## palladium niobium sulfide PdNb<sub>3</sub>S<sub>6</sub> in R-3, no. 148
r2SCAN meta-GGA results
occupation n_4d per Pd atom: 9.0
occupied Pd 4d band centre relative to E<sub>F</sub>: -3.12 eV
occupation n_4d per Nb atom: 4.0
occupation n_3p per S atom: 4.4
occupied S 3p band centre relative to E<sub>F</sub>: -4.36 eV

## glassy 54HfO<sub>2</sub>-27La<sub>2</sub>O<sub>3</sub>-19Al<sub>2</sub>O<sub>3</sub> (mol%)
r2SCAN meta-GGA results
remark: a learned potential made the glass
low-frequency dielectric constant: 18.366

## Ba-Mg-In-Ga compound BaMgIn<sub>2</sub>Ga in I-4m2, no. 119
r2SCAN meta-GGA results
free-carrier plasma energy without interband screening: 3.90 eV
unscreened plasma energy (minimum over polarisation directions): 2.72 eV
lowest plasmon frequency: 10.82 eV
negative of the ratio of the real to the imaginary part of the permittivity at 633 nm: 0.10
total solar absorptance of an opaque surface: 41 %
T<sub>vis</sub> of a 10 nm film: 20 %

## Li2SeO4·H2O in P21
r2SCAN meta-GGA results
K<sub>0</sub>: 22 GPa

## silver magnesium indium selenide AgMg<sub>2</sub>InSe<sub>4</sub> in I-42m, no. 121, Li<sub>Mg</sub>
r²SCAN+rVV10 with HSE06 band edges results
remark: further charges may be stable
acceptor ionization energy (0/−): 0.49 eV
acceptor level (0/−) below E<sub>c</sub>: 1.72 eV

## copper palladium fluoride CuPdF<sub>4</sub> in P2<sub>1</sub>/c, no. 14
r2SCAN meta-GGA results
ratio of bulk modulus to shear modulus: 2.82
longitudinal sound velocity v<sub>L</sub>: 3.50 km s⁻¹
v<sub>t</sub>: 1.72 km s⁻¹
mean sound speed: 1.93 km s⁻¹
T<sub>D</sub>: 244 K
minimum lattice thermal conductivity κ<sub>min</sub>: 0.70 W/m·K

## rubidium calcium europium antimonide Rb<sub>2</sub>CaEuSb<sub>2</sub> in P-4m2, no. 115
r²SCAN+rVV10 shifted to the HSE06 gap results
RI (long-wavelength limit): 2.29
high-frequency dielectric constant: 5.24
optical constant n at 589 nm: 2.61
long-wavelength birefringence: 0.043
birefringence at 589 nm: 0.108
absorption threshold for vertical transitions at α = 1 μm⁻¹: 2.00 eV

## calcium aluminum sulfide CaAl<sub>2</sub>S<sub>4</sub> in R-3m, no. 166
HSE06+D3 results
calculated band gap: 2.79 eV
experiment: CaAl2S4 (Fddd): band gap = 4.63 eV (single crystal, 300 K, optical energy gap)

## cadmium lead tin sulfide CdPbSnS<sub>3</sub> in Pmn2<sub>1</sub>, no. 31
r2SCAN meta-GGA results
formation energy: -0.62 eV atom⁻¹

## AgMgF6 in P-1
r²SCAN and HSE06 results
wavenumber ν̃ of the most intense IR line: 500 1/cm
intensity of the strongest infrared line: 734 km/mol
sum of IR intensities: 2237 km/mol
maximum polar-mode LO frequency ω<sub>LO</sub>: 640 1/cm

## magnesium calcium oxide MgCa<sub>3</sub>O<sub>4</sub> in P-43m, no. 215, keeping the MgCd<sub>3</sub>O<sub>4</sub> lattice
HISS results
remark: without LO-TO splitting
highest-frequency Γ mode without LO–TO splitting: 542 1/cm

## PbTi2O5 in Pmmn
r²SCAN with the gap of HSE06, with independent particles results
largest principal value of the long-wavelength refractive index n<sub>∞</sub>: 2.25
single-oscillator energy E<sub>0</sub>: 7.9 eV

## CuInGe<sub>2</sub>O<sub>6</sub> in R3, no. 146
r2SCAN meta-GGA results
length of lattice vector a: 5.150 Å
c-axis lattice parameter: 13.17 Å
ρ<sub>calc</sub>: 6.910 g/cm3
mean nearest-neighbor separation: 1.922 Å
mean nearest-neighbour (NN) distance of germanium for a coordination number of 6: 1.930 Å

## La-Ag-In compound La<sub>3</sub>AgIn<sub>2</sub> in P4/mmm, no. 123
r2SCAN meta-GGA results
K<sub>0</sub>: 51 GPa

## Sc-Mg-In compound Sc<sub>6</sub>MgIn in P4/mmm, no. 123
r2SCAN meta-GGA results
plasma frequency ω<sub>p</sub>: 2.60 eV
RMS Fermi velocity: 2.68 ×10⁵ m/s
resistivity–mean free path product (ρλ): 21.8 ×10⁻¹⁶ Ω m²
minimum plasma frequency: 2.26 eV
max. plasma freq.: 2.75 eV
resistivity scaling figure of merit ρλ for the best axis: 19.3 ×10⁻¹⁶ Ω m²

## RbKMg<sub>2</sub>BiSb in Aem2, no. 39
PET-MAD-S 1.6 (machine-learned potential) results
average volume per atom: 33.7 Å³ per atom

## CaScPd6 in P4/mmm
r2SCAN meta-GGA results
average volume of calcium atoms by Bader partitioning: 11.4 Å³
average volume of scandium atoms by Bader partitioning: 9.8 Å³
average volume of palladium atoms by Bader partitioning: 18.3 Å³

## Sc-Rh-Ga compound Sc<sub>2</sub>Rh<sub>2</sub>Ga<sub>3</sub> in C2/m, no. 12
r2SCAN meta-GGA results
stiffness matrix element C<sub>11</sub>: 162 GPa
stiffness matrix element C<sub>12</sub>: 102 GPa
stiffness matrix element C<sub>13</sub>: 84.5 GPa
stiffness matrix element C<sub>22</sub>: 218 GPa
stiffness matrix element C<sub>23</sub>: 112 GPa
stiffness matrix element C<sub>33</sub>: 173 GPa

## rubidium chromium iodide RbCrI<sub>3</sub> in C2/c, no. 15
r²SCAN+U+rVV10 results
ρ<sub>calc</sub>: 4.51 g/cm3

## Cmcm Sr<sub>3</sub>Sn<sub>2</sub>O<sub>7</sub>(100) on an Amm2 BaTiO<sub>3</sub>(100) substrate
r²SCAN+rVV10 results
work of separation per unit area: 2.99 J/m²
shortest film–substrate distance: 1.92 Å
interface dipole (ID): -2.65 eV

## lanthanum molybdenum oxide La<sub>2</sub>MoO<sub>6</sub> in P-3, no. 147
r²SCAN, at 300 K with vibrations results
mean atomic volume at T = 300 K (r²SCAN, lattice vibrations included): 12.83 Å³ per atom
experiment: La2MoO6 (I-42m): volume = 14.85 Å³/atom (diffraction)

## high-pressure spodumene (LiAlSi<sub>2</sub>O<sub>6</sub>)
r2SCAN meta-GGA results
m<sub>h</sub>* (6° from c*): 3.1 m0
hole effective mass along the b axis: 6.0 m0
m* of holes at 6° from the a-axis: 21 m0

## Pnma BaCu<sub>2</sub>Se<sub>2</sub>(001) on a P4mm BaTiO<sub>3</sub>(100) substrate, fit 2
r²SCAN+rVV10 results
work of separation per unit area: 1.03 J/m²
shortest film–substrate distance: 2.55 Å
interface dipole (ID): -1.25 eV

## amorphous Hf80La20 oxide
r2SCAN meta-GGA results
remark: a learned potential made the glass
low-frequency dielectric constant: 21.2